- NaGeN in No. 186: DFT-HSE06 calculated band gap 2.67 eV
- Li2PtH6 in Fm-3m: DFT-r2SCAN calculated band gap 3.34 eV
- Rb2HfSb2O6 in No. 12: DFT-HSE06 calculated band gap 4.12 eV
- Hf3WAl2 in P-3m1: DFT-PBEsol calculated band gap 0.00 eV
- Lu3B5O12 in No. 53: DFT-HSE06 calculated band gap 7.17 eV
- AgAl5 in No. 164, (10-10)-oriented surface, film 5.0 angstroms in thickness: DFT-HSE06 calculated band gap 0.00 eV
- NiSc6Br10 in P-1: DFT-HSE06 calculated band gap 1.12 eV
- 1T-PtS2: DD-r²SCANH calculated band gap 1.04 eV [lab value: band gap = 0.95 eV (layer-type structure)]
- Li11CuZr4Nb4Te8O48 in No. 1: r²SCANh calculated band gap 1.86 eV
- Bi4Si3O12 in I-43d: DFT-HSE06 calculated band gap 5.33 eV [lab value: optical gap = 4.35 eV (single crystal, transmission cut-off wavelength)]
- K3ZrIr2O9 in No. 194: DFT-HSE06 calculated band gap 0.19 eV
- C12H12CuN2O2S in No. 2: DFT-HSE06 calculated band gap 3.20 eV
- SeS in No. 1, +1% isotropic strain within the (001) plane: HSE06+D3 calculated band gap 2.71 eV
- Tl2TiBr6 in No. 12: M05-2X calculated band gap 5.34 eV
- V2Al5Fe in No. 65, 10 GPa: DFT-PBEsol calculated band gap 0.00 eV
- Ti2ICl5 in No. 38: DFT-HSE06 calculated band gap 2.40 eV
- CuP4Se3Cl in P21/c: DFT-HSE06 calculated band gap 2.50 eV
- CsAg2I3 in No. 71: DFT-r2SCAN calculated band gap 2.18 eV
- Fe2Co in No. 164, -3% isotropic strain within the (0001) plane: DFT-HSE06 calculated band gap 0.00 eV
- KNH2 in No. 11: DFT-HSE06 calculated band gap 3.56 eV
- half-Heusler TaIrGe, (110)-plane biaxial strain: +2%, cell clamped out of plane: HISS calculated band gap 1.88 eV [lab value: unstrained TaIrGe (cubic half-Heusler (LiAlSi-type), F-43m): band gap = 1.64 eV (ceramic, 300 K, UV-vis diffuse reflectance)]
- LaScSe2 in No. 123: r²SCAN+rVV10 calculated band gap 0.00 eV
- AuTlCl4 in No. 12, same cell size and shape as AuTlBr4: DFT-HSE06 calculated band gap 2.64 eV
- Pt2PdNi3 in No. 10, same cell size and shape as Co2PdNi3: OFR2 calculated band gap 0.00 eV
- Lu2Al2GaN5 in No. 166: DFT-HSE06 calculated band gap 2.18 eV
- Cd0.5Mn0.5Se in P63mc, random alloy: DFT-HSE06 calculated band gap 2.29 eV
- BaSnO2 in Pmmn, on the lattice of SrSnO2: DFT-r2SCAN calculated band gap 1.39 eV
- ZnBiInS4 in Imma: DFT-HSE06 calculated band gap 1.26 eV
- α-spodumene (LiAlSi2O6): HSE06+D3 calculated band gap 7.72 eV
- SrPbGe2O6 in No. 225, ε_[111] = -1.5%, uniaxial: DFT-HSE06 calculated band gap 1.32 eV
- InB3N4 in Pm: r²SCAN+SOC calculated band gap 0.40 eV
- Tl3VSe4 in No. 217: DFT-HSE06 calculated band gap 2.30 eV